Within optB88-vdW, the (010) surface of RbInP (space group C2/m) (8.3 Å film) is found to have a conduction band minimum below the vacuum level of 2.28 eV. bismuth disulfide (BiS₂) (space group No. 12) (+0.8% [001] uniaxial strain) was studied in HSE06+D3(BJ), where its calculated energy band gap equals 1.73 eV. When unstrained BiS2 (C2/m) is measured, the optical gap is 1.1 eV (at an unstated temperature, by UV-Vis-NIR spectroscopy). Within r2SCAN+rVV10, PaHo₃K₃S₈ (space group No. 166) is found to have a Pa-site m_spin magnitude (incl. SOC, excl. 4f moments) of 0.87 Bohr magnetons. SnAu₃MnMg (space group No. 160) was studied in PBEsol (remark: not the ground state; doubtful: the cell and its end members may not have kept one structure), where its ΔH_mix relative to MgMn₄Sn (F4̄3m) and MgAu₄Sn (F4̄3m) equals 11.75 meV per atom.